Calculated properties

r²SCAN+rVV10 predicts that the (100) surface of RaCuN (space group P42/mmc) has a work function of 2.04 eV. r²SCAN predicts that CoPS (space group #198) has a density of 5.13 g/cm³, an energy above competing phases of 16 meV/atom and a cohesive energy of 4.28 eV/atom. Measurements on CoPS (pyrite-type derivative) find a density of 5.08 g/cm³ (298 K, tetragonal, X-ray density). GGA-PBEsol predicts that antifluorite K2Se (space group #225) has a bulk modulus of 17 GPa. HSE06 predicts that Li2PbO2 (space group #15) has a theoretical least direct gap of 3.23 eV. r²SCAN gives Ba2TiSnO6 (space group #99) an energy of formation of -2.94 eV/atom. r²SCAN gives PbZr3O8 (space group P1) a density of 7.12 g/cm³, an energy above competing phases of 36 meV/atom and a cohesive energy of 6.56 eV/atom. vdW-DF3-opt2 gives InOCl (space group Pmmn) a density of 4.70 g/cm³ and an energy above competing phases of -4 meV/atom. In the lab, it shows a density of 4.64 g/cm³. Boltzmann equation in PET-MAD, on a structure that the potential relaxed and DFT didn't gives NaMgSb (space group F-43m) (temperature: 300, grain: 50) a mean lattice thermal conductivity at 300 K by the Boltzmann equation in a learned potential of 5.23 W/(m K), a lattice thermal conductivity in its best direction at 300 K by the Boltzmann equation in a learned potential of 5.23 W/(m K), a lattice thermal conductivity in its worst direction at 300 K by the Boltzmann equation in a learned potential of 5.23 W/(m K), a ratio of the best direction's lattice thermal conductivity to the worst's at 300 K by the Boltzmann equation in a learned potential of 1.00, a mean lattice thermal conductivity with one isotope of each element at 300 K by the Boltzmann equation in a learned potential of 5.29 W/(m K) and a mean width of the phonons, as a share of their frequency, at 300 K by the Boltzmann equation in a learned potential of 1.8 %. r²SCANh predicts that ordered CsTe0.5S1.5 (space group #62) has a volume of 43.3 Å³/atom. PBE+D3(BJ) predicts that β-ZrNCl (at p = 3 GPa) has a static permittivity of 12.6. r²SCAN gives In2O2(CN2) (space group P-3m1) a theoretical band gap of 2.48 eV. GGA-PBEsol gives ThMoB4 (space group #65) a density of 9.24 g/cm³ and a states at Fermi level of 0.47 per eV per atom. In the lab, ThMoB4 (Cmmm) shows a density of 9.05 g/cm³ (X-ray density, X-ray diffraction). r²SCAN+D4 gives La2GeI2 (space group #164) a net moment of 0.00 μB/atom. PET-OMat-S (machine-learned potential) predicts that In3P2As (space group I-4m2) has a lowest optical phonon at the zone centre (negative if imaginary) of 55.35 cm⁻¹, a mean lattice thermal conductivity at 300 K of 31.80 W/(m K), a lattice thermal conductivity across the c axis at 300 K of 34.35 W/(m K) and a mean lattice thermal conductivity at 300 K with a single isotope of each element of 31.89 W/(m K). GGA-PBEsol gives epsilon-TiH2 a phonon-limited resistivity at 300 K of 22.5 μΩ cm. As measured, TiH2 (Fm-3m) has a resistivity of 71 μΩ cm (polycrystal, 298 K, AC impedance at 10 Hz). r²SCAN+rVV10 predicts that RbNbS3 (space group #36) has an energy above competing phases of 5 meV/atom.